Calculated properties

Ti$_9$C$_2$N$_4$ in P$\bar{3}$c1, No. 165
functional: DFT-r2SCAN
magnetic moment: 0.0 Bohr magnetons per atom

CdSiF$_6$ in R$\bar{3}$, No. 148, keeping the HgSiF$_6$ lattice
functional: DFT-r2SCAN
minimum optical phonon frequency ω$_{min}$ at the Γ point (imaginary modes negative): 118.8 1/cm
orientationally averaged electronic relative permittivity ε$_r$,∞: 2.101
long-wavelength index of refraction (isotropic average): 1.450
optical anisotropy Δn (n$_e$ − n$_o$): 0.011

chalcopyrite zinc germanium diphosphide in I$\bar{4}$2d, No. 122, oxygen substitutional on phosphorus (OP)
functional: r²SCAN with HSE06 band edges
zero-phonon line (ZPL) for electron capture at q = 0: 0.96 eV
relaxation energy E$_{rel}$ (electron capture, initial charge 0): 0.43 eV
average vibrational quantum for electron capture by a centre of charge 0: 28 meV
Huang–Rhys factor S (lower bound, electron capture, q = 0): 15.4
classical barrier for nonradiative electron capture in the 0 charge state: 0.17 eV
peak photon energy emitted if electron capture by the 0 charge state is radiative: 0.53 eV

ordered Mg$_{0.25}$Zn$_{0.75}$O in P$\bar{4}$m2, No. 115, +3% biaxial strain parallel to (001), zero out-of-plane strain
functional: N12-SX
theoretical band gap E$_g$: 2.9 eV
observed: Mg0.25Zn0.75O (alloy, P63mc): band gap 3.83 eV (film, optical absorption)

CaLaPt2Si2 in P-3m1
functional: DFT-r2SCAN
ħω_p: 4.69 eV
RMS Fermi velocity: 4.73 ×10⁵ m/s
ρ$_{0λ}$ product: 13.3 ×10⁻¹⁶ Ω m²
minimum plasma frequency: 1.99 eV
maximum plasma frequency: 5.57 eV
ρλ product along the best axis: 10.1 ×10⁻¹⁶ Ω m²

YTe$_2$ in P4/nmm, No. 129
functional: r²SCAN+rVV10
average frequency weighted by the Y partial VDOS: 113 1/cm
average frequency weighted by the Te partial VDOS: 96 1/cm

Cs3Ca2MgCl9 in P-3m1, at 300 K
functional: r²SCAN+rVV10
frequency at 50% cumulative lattice thermal conductivity for 100 nm grains: 73 1/cm
frequency at 90% cumulative lattice thermal conductivity for 100 nm grains: 232 1/cm

Sc$_2$TiZn$_6$ in P6/mmm, No. 191
functional: DFT-r2SCAN
ħω_p: 4.50 eV
RMS Fermi velocity: 4.83 ×10⁵ m/s
ρ$_{0λ}$ product: 12.7 ×10⁻¹⁶ Ω m²
minimum plasma frequency: 3.66 eV
maximum plasma frequency: 5.82 eV
ρλ product along the best axis: 7.91 ×10⁻¹⁶ Ω m²

YCu$_8$Zn$_4$ in I4/mmm, No. 139
functional: DFT-r2SCAN
electric field gradient V$_{zz}$ at Y: 2.05 ×10²¹ V/m²
electric field gradient asymmetry η at the yttrium nucleus: 0.00
electric field gradient V$_{zz}$ at Zn: -2.16 ×10²¹ V/m²
electric field gradient asymmetry η at the zinc nucleus: 0.01
absolute value of eQV_zz/h at the zinc nucleus: 6.37 MHz
highest Zn NQR frequency: 1.91 MHz

BaTlO$_6$I in P312, No. 149
functional: DFT-r2SCAN
a: 5.574 angstrom
lattice parameter c: 5.606 angstrom
density: 6.215 g cm⁻³
avg. NN distance r$_{NN}$: 2.025 angstrom

NaSn$_2$MoF$_8$ in P$\bar{1}$, No. 2
functional: r²SCAN+U
m(Mo): 1.75 μB

(HfO₂)₀.₅₁₅(Al₂O₃)₀.₁₉₈(TiO₂)₀.₂₈₇ glass
functional: DFT-r2SCAN
remark: a learned potential made the glass
static dielectric constant ε$_0$: 17.8

Y$_4$Bi$_2$Se$_9$ in P$\bar{1}$, No. 2
functional: r²SCAN+D3(BJ)
remark: doubtful
electron band mass: 0.66 mₑ

YAg$_2$CuF$_8$ in P$\bar{1}$, No. 2, (001)-oriented surface, terminated by a half layer of Cu over F
functional: DFT-r2SCAN
vacuum work function: 7.2 eV

VCrCoPt in Pmmm, No. 47
functional: DFT-r2SCAN
m(V): -1.49 μB
m(Cr): 2.79 μB
m(Co): 1.45 μB
m(Pt): 0.03 μB

calcium wolframate in C2/c, No. 15, tantalum substitutional on tungsten (TaW), 1 out of 4
functional: PBEsol+SOC
net spin magnetic moment per cell: 0.995 μB
largest single-site spin moment (m$_{max}$): 0.125 μB
largest orbital moment magnitude on any atom: 0.005 μB